{"formula": "C20H20Br4I2N4", "sg": "P-1", "xc": "r²SCAN+rVV10", "volume per atom [Å3/atom]": 11.8}
{"formula": "Br2 I2 U1", "sg": "C2/c", "xc": "r²SCAN+rVV10", "volume per atom [Å3/atom]": 40.4}
{"formula": "Hg3ZnS3Se", "sg": "Pm", "xc": "CAM-B3LYP+SOC", "volume per atom [Å3/atom]": 25.2}
{"formula": "As2 O4 Zn1", "sg": "P42/mbc", "expt.": "As2 O4 Zn1 (P21/c): volume 14.33 Å³/atom (diffraction)", "xc": "r²SCAN", "volume per atom [Å3/atom]": 14.3}
{"formula": "Co1 Se2", "sg": "Pnma", "case": "spin-paired calculation", "expt.": "Co1 Se2 (Pa-3): volume 16.76 Å³/atom (diffraction)", "xc": "r²SCAN", "volume per atom [Å3/atom]": 17.4}
{"formula": "Co3 Ti2 Zn2", "sg": "R-3m", "xc": "r²SCAN", "volume per atom [Å3/atom]": 13.3}
{"formula": "Ag1 Ga2 La1 Zn1", "sg": "I-4m2", "xc": "r²SCAN", "volume per atom [Å3/atom]": 20.3}
{"formula": "Sb2 Sr1", "sg": "P21/m", "xc": "vdW-DF-cx", "volume per atom [Å3/atom]": 30.4}